{"compound": "Rb4NpPu3Te8", "space_group": "No. 166", "method": "r2SCAN+rVV10", "atomic volume [Å³ per atom]": 38.6}
{"compound": "As2Te1.111Se1.889", "space_group": "No. 12", "system": "random solid solution", "method": "r2SCAN+rVV10", "ΔE_mix [meV atom⁻¹]": 7.3, "Ω (regular solution model) [eV per shared site]": 0.052, "crystal density [g/cm^3]": 5.56, "V/V_Vegard − 1 [%]": 1.3}
{"compound": "PtIn2 contact to AlP(001)", "method": "r2SCAN with HSE06 band edges", "remark": "this method failed its lab check", "n-type SBH [eV]": 0.94, "p-type SBH [eV]": 1.32}
{"compound": "amorphous Si0.929N0.071:H (16 at.% H, ρ = 2.285 g/cm³)", "method": "r2SCAN+rVV10", "remark": "a learned potential made the glass", "isochoric specific heat capacity from harmonic phonons at 500 K [J/g·K]": 0.921, "isochoric specific heat capacity from harmonic phonons at 600 K [J/g·K]": 0.957}
{"compound": "ScMg2Rh", "space_group": "P4mm", "method": "DFT-r2SCAN", "DOS(EF) [per eV per atom]": 0.45}
{"compound": "Bi4Al3GaO12", "space_group": "No. 3", "method": "SevenNet-0 (machine-learned potential)", "VRH shear modulus G [GPa]": 38.34, "VRH Young's modulus [GPa]": 99.52, "highest phonon frequency at q = 0 for the cell used in the calculation [cm-1]": 763.2, "excess enthalpy over a mechanical mixture of Pcca BiGaO3 and Pcca BiAlO3 [meV atom⁻¹]": 2.906, "VRH Poisson's ratio": 0.298, "aggregate compressional wave velocity VP [km/s]": 4.369}
{"compound": "CaF2", "space_group": "Fm-3m", "system": "Y on Ca's site next to Y on Ca's site", "method": "DFT-r2SCAN", "remark": "the host may rearrange around Y_Ca–Y_Ca(0)", "metastable (0/+1) defect level above the top of the valence band [eV]": 6.84}
{"compound": "β-PtO2", "space_group": "No. 58", "method": "DFT-r2SCAN", "mean atoms-in-molecules (AIM) basin volume for Pt [Å³]": 12.4, "mean atoms-in-molecules (AIM) basin volume for O [Å³]": 9.9}
{"compound": "LaYTi2O5S2", "space_group": "I4mm", "method": "DFT-r2SCAN", "crystal density [g/cm^3]": 4.55, "signed distance to the hull of all other phases (positive above) [meV atom⁻¹]": 10, "cohesive energy Ec [eV atom⁻¹]": 6.60}
{"compound": "Ni3TeO6", "space_group": "No. 146", "method": "PBE+D3", "remark": "D3 may have made this false", "lattice parameter a [Å]": 5.118, "c-axis length [Å]": 13.838, "measured": "a = 5.103, c = 13.755 Å (diffraction)"}
{"compound": "Na2BaNb2O7", "space_group": "No. 44", "method": "DFT-r2SCAN", "principal EFG component Vzz at the Na site [×10²¹ V/m²]": 1.01, "Na quadrupolar asymmetry parameter ηQ": 0.97, "Na quadrupolar coupling constant CQ (absolute value) [MHz]": 2.54, "highest-frequency Na NQR line [MHz]": 1.46, "principal EFG component Vzz at the Ba site [×10²¹ V/m²]": 2.08, "Ba quadrupolar asymmetry parameter ηQ": 0.45}
{"compound": "ErAl2Ge2(0001)", "space_group": "No. 164", "system": "Al-terminated, with Ge beneath", "method": "DFT-r2SCAN", "out-of-plane displacement of outer aluminum atoms (positive away from the slab centre) [Å]": -0.11}
{"compound": "Ni2Pt", "space_group": "No. 71", "method": "DFT-r2SCAN", "average partial charge on nickel by Bader partitioning [e]": 0.28, "average partial charge on platinum by Bader partitioning [e]": -0.55}
{"compound": "MgZrN2", "space_group": "No. 62", "method": "DFT-r2SCAN", "per-axis rms displacement of Mg atoms from equilibrium at 298 K [Å]": 0.073, "per-axis rms displacement of Zr atoms from equilibrium at 298 K [Å]": 0.059, "per-axis rms displacement of N atoms from equilibrium at 298 K [Å]": 0.070}
{"compound": "SrLaPSe", "space_group": "No. 160", "method": "r2SCAN and r2SCAN+rVV10", "maximum Pockels coefficient r_max [pm/V]": 2.01, "largest product of the cubed refractive index and the Pockels coefficient [pm/V]": 39.4, "highest n³r normalized by the relative permittivity in the field direction [pm/V]": 2.38}
{"compound": "ZnPdPt2O6", "space_group": "No. 65", "system": "conduction-band electrons", "method": "r2SCAN + SOC", "remark": "The undoped crystal's own electrons and holes change the coefficient by 10 μV/K or more up to 10¹⁹ per cm³ at 900 K, and the second set's often at heavier doping and lower temperature too. Those values, of which some even have their sign reversed, hang on the gap, and on giving electrons and holes the same relaxation time. r2SCAN usually makes a gap too narrow. HSE06 gives these bands a gap of 2.18 eV", "300 K Seebeck coefficient when doped to 1e+18 carriers per cubic centimeter [μV/K]": -687, "300 K Seebeck coefficient when doped to 1e+19 carriers per cubic centimeter [μV/K]": -489, "300 K Seebeck coefficient when doped to 1e+20 carriers per cubic centimeter [μV/K]": -294, "300 K Seebeck coefficient when doped to 1e+21 carriers per cubic centimeter [μV/K]": -127}